We ran r2SCAN on the Ba2SrIn2O6 (103) surface (space group No. 139) (top layer Ba, then O) and found that its γ_surf is 1.06 J m-2.
We ran r2SCAN on the (01-1) surface of Fe4As5Te3 (space group P1) (remark: may be polar) and found that its γ_surf is 0.93 J m-2.
When Be on Ga's site next to a vacancy of In in CuAu-I ordered InGaAs2 (space group P-4m2) (an ordered alloy) is calculated with HSE06 (remark: Be_Ga–v_In(0) can rearrange into a lower defect; the host may rearrange around Be_Ga–v_In(0); Be_Ga–v_In can rearrange into a lower defect), the (0/2-) defect level above the top of the valence band is 0.59 eV and the (0/2-) defect level below the bottom of the conduction band is 0.03 eV.
We ran r2SCAN on Hf4Co2Al5 (space group No. 10) and found that its average Bader volume per Hf atom is 15.4 Å^3, its average Bader volume per Co atom is 18.0 Å^3 and its average Bader volume per Al atom is 18.5 Å^3.
When Mg2ZrPt5 (space group No. 139) is calculated with r2SCAN, the V_zz at the Mg nucleus is -0.54 ×10²¹ V/m², the (V_xx − V_yy)/V_zz at the Mg site is 0.00, the magnitude of C_Q(Mg) is 2.59 MHz, the highest Mg NQR frequency is 0.778 MHz, the V_zz at the Zr nucleus is -3.65 ×10²¹ V/m² and the (V_xx − V_yy)/V_zz at the Zr site is 0.00.
When Hf5BN4 (space group No. 87) is calculated with r2SCAN, the average Bader volume per Hf atom is 11.3 Å^3, the average Bader volume per B atom is 14.3 Å^3 and the average Bader volume per N atom is 12.4 Å^3.
When SrO (space group No. 221) is calculated with r2SCAN, the bulk modulus K is 102 GPa. In experiments on SrO (Fm-3m), the bulk modulus is 91.2 GPa.
When Mn(SO4)2 (space group C2/m) is calculated with HSE06, the electronic part of the relative permittivity (ε_el) is 3.41, the index of refraction (n) is 1.85, the linear birefringence is 0.641, the below-gap reflectance is 0.088 and the electronic polarizability volume is 14.4 Å³ per formula unit.
We ran r2SCAN on Sr3Al2HfO9 (space group P-3m1) and found that its spectral position of the reflectivity minimum is 610 nm and its dip reflectance is 2 %.
We ran HSE06 on Ba2CaTa2O8 (space group No. 166) and found that its electron band mass is 0.44 m_0.
When Ta at the Hf position (Ta_{Hf}) in HfZrO4 (space group No. 7) (an ordered alloy) is calculated with HSE06 (remark: some electrons of Ta_Hf(-3) may be the host's own), the metastable (2-/3-) defect level above the top of the valence band is 5.06 eV and the metastable (2-/3-) defect level below the bottom of the conduction band is 0.53 eV.
When RbGdTeSe (space group R3m) is calculated with r2SCAN+rVV10, the V_zz at the Rb nucleus is -4.16 ×10²¹ V/m², the (V_xx − V_yy)/V_zz at the Rb site is 0.00, the magnitude of C_Q(Rb) is 13.4 MHz, the highest Rb NQR frequency is 6.71 MHz, the V_zz at the Gd nucleus is 2.52 ×10²¹ V/m² and the (V_xx − V_yy)/V_zz at the Gd site is 0.02.
We ran r2SCAN with HSE06 band edges on N at the Si position (N_{Si}) in SrCaSi (space group No. 62) and found that its (1+/0) defect level above the top of the valence band is 0.68 eV and its (1+/0) defect level below the bottom of the conduction band is 0.17 eV.
When Ti2Ga2Al (space group No. 83) is calculated with r2SCAN, the interband contribution to ε_2 at 3 eV is 16 and the interband contribution to ε_2 at 5 eV is 15.
We ran DD-RSH-CAM on F at the S position (F_{S}) in cubic ZrOS and found that its (1+/0) defect level above the top of the valence band is 3.79 eV and its (1+/0) defect level below the bottom of the conduction band is 0.05 eV.
When I-4 Ni3P(110) on Pa-3 PdAs2(100) is calculated with r2SCAN+rVV10, the interface separation energy is 1.92 J m-2, the d_min (film–substrate) is 2.24 Å and the contact potential difference (CPD) is -0.23 eV.
We ran r2SCAN on CoPt (space group No. 141) and found that its interband contribution to ε_2 at 3 eV is 15 and its interband contribution to ε_2 at 5 eV is 5.9.
We ran r2SCAN on Hf2Ni4ZnGa (space group P-3m1) and found that its shear modulus G is 63.5 GPa, its modulus of elasticity in tension is 169 GPa, its ν is 0.33, its crystal density is 10.7 g/cm³, its bulk modulus B is 170 GPa and its A^U is 0.07.
When conduction electrons in Sr3SiO5 (space group No. 140) is calculated with r2SCAN + SOC, the absolute Seebeck coefficient S(T = 900 K) at doping level N = 1e+18 cm⁻³ is -686 μV/K, the absolute Seebeck coefficient S(T = 900 K) at doping level N = 1e+19 cm⁻³ is -489 μV/K, the absolute Seebeck coefficient S(T = 900 K) at doping level N = 1e+20 cm⁻³ is -301 μV/K and the absolute Seebeck coefficient S(T = 900 K) at doping level N = 1e+21 cm⁻³ is -140 μV/K.
When Ni5IrGe2 (space group Pbam) is calculated with r2SCAN, the average Bader volume per Ni atom is 10.6 Å^3, the average Bader volume per Ir atom is 16.6 Å^3 and the average Bader volume per Ge atom is 12.0 Å^3.
When Na2ZnGeTe4 (space group No. 82) is calculated with PET-OMat-S (machine-learned potential), the bulk modulus K is 20 GPa.
When tetragonal SrHfO3 (space group I4/mcm) (+0.75% biaxial strain in the (110) plane) is calculated with r2SCAN, the wavenumber of the lowest-lying optical phonon at the Brillouin zone centre (negative if imaginary) is -70.24 1/cm, the ε_∞ (isotropic average) is 4.082 and the direction-averaged n(0) is 2.021.
When CoTaTe2 (space group P3m1) is calculated with r2SCAN+rVV10, the first-order pressure coefficient of the electronic gap is -4.9 meV/GPa, the calculated derivative of the band gap with respect to ln V is 0.19 eV, the calculated derivative of the smallest direct gap with respect to ln V is -1.25 eV and the bulk modulus B is 38.2 GPa.
We ran r2SCAN+U on Cu5Mn2O10 (space group No. 2) and found that its hull distance is 162 meV atom⁻¹ and its crystal density is 4.94 g/cm³.